DFT results

Si2HBr (space group P3m1) by optB86b-vdW => theoretical lowest direct bandgap 1.77 eV
Rb3Pb3Bi (space group R3c) by HSE06 => theoretical lowest direct bandgap 1.24 eV
orthorhombic CsCuS (space group No. 63) by HSE06 => theoretical lowest direct bandgap 2.77 eV, crystallographic density D_x 3.65 g cm⁻³, decomposition energy (negative if stable) -35 meV/atom
K5LiO2S (space group P4/mmm) by HSE06 => theoretical lowest direct bandgap 2.53 eV
cubic Rb2CuRhCl6 (space group No. 225) by HSEsol => theoretical lowest direct bandgap 2.03 eV, crystallographic density D_x 4.04 g cm⁻³, decomposition energy (negative if stable) 37 meV/atom
orthorhombic PbSc2O4 (space group No. 63) by HSE06 => theoretical lowest direct bandgap 3.67 eV
cubic CsNa2Sb (space group No. 225) by HSE06 => theoretical lowest direct bandgap 1.47 eV
orthorhombic CuGePS (space group No. 29) by r2SCAN => theoretical lowest direct bandgap 0.87 eV
triclinic dimanganese trisulfate (space group No. 2) by r2SCAN => theoretical lowest direct bandgap 0.92 eV
tetragonal Ba2(O2)F2 (space group No. 109) by r2SCAN => theoretical lowest direct bandgap 3.01 eV
tetragonal MgZrN2 (space group No. 141) by HSE06 => theoretical lowest direct bandgap 1.61 eV, crystallographic density D_x 5.26 g cm⁻³
tetragonal Mn4SiTe2 (space group No. 129) by r2SCAN+rVV10 => theoretical lowest direct bandgap 0.30 eV
orthorhombic NaAuTe2 (space group No. 63) by r2SCAN+rVV10 => theoretical lowest direct bandgap 1.23 eV
4H-stannic selenide by HSE06+D3 => theoretical lowest direct bandgap 1.29 eV, crystallographic density D_x 6.21 g cm⁻³, decomposition energy (negative if stable) -63 meV/atom; vs observed: SnSe2 (P-3m1): smallest direct gap = 1.62 eV (optical measurement); SnSe2 (trigonal, P-3m1): density = 6.01 g/cm³
orthorhombic BaZrB2O6 (space group No. 31) by HSE06 => theoretical lowest direct bandgap 6.00 eV
hexagonal zirconium(III) iodide (space group No. 189) by HSE06 => theoretical lowest direct bandgap 1.14 eV, crystallographic density D_x 4.23 g cm⁻³; vs observed: ZrI3 (phase not stated): density = 5.18 g/cm³
orthorhombic gallium oxide bromide (space group No. 29) by HSE06 => theoretical lowest direct bandgap 3.30 eV
tetragonal lithium scandium oxide (space group No. 141) by HSE06 => theoretical lowest direct bandgap 5.86 eV, crystallographic density D_x 3.43 g cm⁻³, decomposition energy (negative if stable) -62 meV/atom
monoclinic PtSiS (space group No. 4) by r2SCAN => theoretical lowest direct bandgap 1.44 eV
Cd2Sb3I (space group C2/c) by HSE06 => theoretical lowest direct bandgap 1.66 eV
tetragonal potassium antimony hexafluoride (space group No. 132) by HSE06 => theoretical lowest direct bandgap 7.72 eV, theoretical E_gap with SO coupling 7.72 eV
tetragonal K2BaTa2O7 (space group No. 139) by HSE06 => theoretical lowest direct bandgap 3.93 eV
rhombohedral RbSn2(PO4)3 (space group No. 167) by r2SCAN => theoretical lowest direct bandgap 4.18 eV
orthorhombic tellurium(IV) oxide (space group No. 19) by HSE06 => theoretical lowest direct bandgap 4.41 eV; vs observed: TeO2 (alpha-TeO2 (paratellurite), P41212): smallest direct gap = 3.79 eV (powder, diffuse reflectance spectroscopy)